Calculated properties

Task: estimate the PBEsol+DMFT result for Co3NiMn4 (space group No. 229).
Answer: largest paramagnetic-state d-shell local moment at long times 3.366 Bohr magnetons and maximum instantaneous local moment of a d shell 3.562 Bohr magnetons

Task: estimate the revPBE+D3 result for vanadium aluminum carbide MAX phase (space group No. 194).
Answer: bulk modulus 197 GPa
In the lab, it shows a bulk modulus of 201 GPa (powder, synchrotron X-ray diffraction in diamond-anvil cell).